DFT results

GdPt₂Si₂ (P4/nmm) by r2SCAN meta-GGA (remark: without LO-TO splitting) → top optical phonon 385 cm⁻¹
CaFeTi(PO4)3 (R3c) by r2SCAN+U (remark: without LO-TO splitting) → top optical phonon 1232 cm⁻¹
V₅Ge₃B (P6₃/mcm) by r2SCAN meta-GGA (remark: without LO-TO splitting) → top optical phonon 622 cm⁻¹
HfZrCGe (P6̄m2) by HSE06 hybrid DFT (remark: without LO-TO splitting) → top optical phonon 594 cm⁻¹
AgCuHgSiSe₄ (I4̄) by r2SCAN meta-GGA (remark: without LO-TO splitting) → top optical phonon 397 cm⁻¹
isoferroplatinum (FePt₃), +1.6% biaxial strain in the (001) plane, other dimensions held by r2SCAN meta-GGA (remark: not the ground state; without LO-TO splitting) → top optical phonon 173 cm⁻¹
BaY2O2 (I4/mmm) by r2SCAN+rVV10 (remark: has imaginary modes; without LO-TO splitting) → top optical phonon 504 cm⁻¹
silver gallium disulfide (AgGaS₂) (R3m) by DFT-LDA (remark: without LO-TO splitting) → top optical phonon 383 cm⁻¹ [experimental value: AgGaS2 (I-42d): highest zone-centre phonon 368.3 cm⁻¹ (E(TO) mode)]
SrPdGa₃ (Cmcm) by r2SCAN meta-GGA (remark: without LO-TO splitting) → top optical phonon 211 cm⁻¹
TlZnF₃ (Pm3̄m) by PET-MAD-S 1.6 (machine-learned potential) (remark: without LO-TO splitting) → top optical phonon 361 cm⁻¹
Y2RuFeZn (Imm2) by DFT (PBEsol) (remark: without LO-TO splitting) → top optical phonon 221 cm⁻¹
CsSrH₃ (Pm3̄m) by DFT (PBEsol) (remark: without LO-TO splitting) → top optical phonon 1059 cm⁻¹
CdMoN₂ (P6₃mc) by DFT (PBEsol) (remark: without LO-TO splitting) → top optical phonon 729 cm⁻¹
AgAuF₅ (P1̄) by r2SCAN meta-GGA (remark: without LO-TO splitting) → top optical phonon 579 cm⁻¹
L12 Cu₃Au by r2SCAN meta-GGA (remark: without LO-TO splitting) → top optical phonon 216 cm⁻¹
SrSc₂ZrO₆ (P3̄m1) by r2SCAN meta-GGA (remark: without LO-TO splitting) → top optical phonon 809 cm⁻¹
Ba2BiTaO6 (C2/m) by DFT (PBEsol) (remark: without LO-TO splitting) → top optical phonon 759 cm⁻¹
SbGaCl₆ (C2) by rev-vdW-DF2 (remark: without LO-TO splitting) → top optical phonon 270 cm⁻¹
ordered La₂Se₂.₅S₀.₅ (Pm) by r2SCAN meta-GGA (remark: without LO-TO splitting) → top optical phonon 278 cm⁻¹
TmRhIn (P6̄2m) by r2SCAN meta-GGA (remark: has imaginary modes; without LO-TO splitting) → top optical phonon 189 cm⁻¹
MnAg₂AuS₄ (I4̄2m), +0.5% biaxial strain in the (001) plane by r2SCAN meta-GGA (remark: without LO-TO splitting) → top optical phonon 357 cm⁻¹
AuCuGa₂Te₄ (I4̄2m) by DFT (PBEsol) (remark: without LO-TO splitting) → top optical phonon 213 cm⁻¹
CaSb₄Te₇ (P3̄m1) by r2SCAN+rVV10 (remark: without LO-TO splitting) → top optical phonon 214 cm⁻¹
zinc-blende copper monobromide by BEEF-vdW (remark: without LO-TO splitting) → top optical phonon 103 cm⁻¹ [experimental value: highest zone-centre phonon 138 cm⁻¹ (single crystal, 80 K, Raman)]
ZrTi₃N (Pm3̄m) by r2SCAN meta-GGA (remark: without LO-TO splitting) → top optical phonon 513 cm⁻¹
YMnVSi₂ (I4̄m2) by PET-OMat-S (machine-learned potential) (remark: without LO-TO splitting) → top optical phonon 391 cm⁻¹
YInGaAlP4 (Pm) by PET-OMAD-S (machine-learned potential) (remark: without LO-TO splitting) → top optical phonon 421 cm⁻¹
SiGe₄C (P3m1) by DFT (PBEsol) (remark: without LO-TO splitting) → top optical phonon 633 cm⁻¹
AgAlP2SeS5 (P1) by PET-MAD-S 1.6+D3(BJ) (machine-learned potential) (remark: without LO-TO splitting) → top optical phonon 530 cm⁻¹
GaSbNP (P3m1), on the lattice of GaAlNP by HSE06 hybrid DFT (remark: without LO-TO splitting) → top optical phonon 675 cm⁻¹
ordered Zr₀.₅Ti₀.₅O₂ (I4₁md) by DFT (PBEsol) (remark: without LO-TO splitting) → top optical phonon 786 cm⁻¹ [experimental value: Zr0.5Ti0.5O2 (alloy, Pbcn): highest zone-centre phonon 799 cm⁻¹ (Raman spectroscopy)]
RuPt3 (Cmmm) by BEEF-vdW (remark: without LO-TO splitting) → top optical phonon 191 cm⁻¹